Compound  Symmetry  Case  Theory  Result  lab value
La3Si2N3O4  I-4m2, No. 119  -  PBEsol  mean atomic volume 12 Å³/atom  -
Mg4MnTe5  I-4, No. 82  -  r²SCAN+rVV10  Néel temperature T_N 3.1 K; magnetic transition temperature from mean-field theory (MFT) 4.1 K; Θ_CW -4.1 K; bandwidth of the spin-wave dispersion 0.42 meV; largest spin-wave velocity 0.32 km s⁻¹; lowest magnon velocity 0.20 km s⁻¹  -
full-Heusler Ni2TiIn  -  -  r²SCAN+rVV10  site-resolved spin magnetic moment of Ni 0.00 Bohr magnetons; site-resolved spin magnetic moment of Ti 0.00 Bohr magnetons  -
Mo2Ru4AgAl  R-3m, No. 166  under uniaxial strain of -3.6% in the [0001] direction, other dimensions fixed  TM  DOS within ~0.2 eV of E_F 0.315 states/eV per atom; total energy per atom referenced to zero strain 28.44 meV per atom; uniaxial stress (tension positive) -18.29 GPa  -
RhF3  R-3c, No. 167  H_{i} defect, optimal growth conditions for forming the defect  r²SCAN with HSE06 band edges  formation energy for E_F in the middle of the band gap 1.22 eV  -
CoAlW2O8  P-1, No. 2  -  r²SCAN+U  m*_DOS (electrons) 8.5 m0; CB effective density of states at 300 K 6.2e+20 cm^-3; energy distance to the next-lowest conduction band with the same spin orientation 0.06 eV; effective mass of a hole (m*_h) 11 m0; m_h* (DOS) 8.1 m0; effective density of states at the valence band edge at 300 K 5.7e+20 cm^-3  -
CaYNi2In4  Amm2, No. 38  -  r2SCAN  elastic tensor component C44 34.6 GPa; elastic tensor component C55 45.9 GPa; elastic tensor component C66 70.0 GPa  -
Ta4NiH5  Pbcm, No. 57  -  r2SCAN  B_0 206 GPa  -
Y2ZnAs4  P-4m2  (112) surface  PBEsol  E_surf 0.9 J m-2  -
La2AgAu3Ge4  P-4m2, No. 115  -  r2SCAN  E_f -0.6 eV atom⁻¹  -
CsSr(CO3)2  C2/c, No. 15  -  r2SCAN  mean atomic volume 17 Å³/atom  -
Fr2NaSbBr6  Fm-3m, No. 225  -  r²SCAN+rVV10  energy separation between the two highest valence bands 0.72 eV  -
MoSe0.514S1.486  R3m, No. 160  statistically disordered mixed crystal  HSE06  computed band gap 1.5 eV  -
C14H32Br6P2Se  P-1, No. 2  -  HSE06  computed band gap 3.1 eV  -
MgCoGe2O6  P-1  -  r²SCAN+U  nearest-neighbour bond length d(Ge–O) 1.71 angstrom; nearest-neighbour bond length d(Mg–O) 2.02 angstrom; nearest-neighbour bond length d(Co–O) 2.05 angstrom  -
BaAgAs  P-6m2, No. 187  -  HSEsol  mean atomic volume 27 Å³/atom  BaAgAs (P63/mmc): volume 27.32 Å³/atom (diffraction)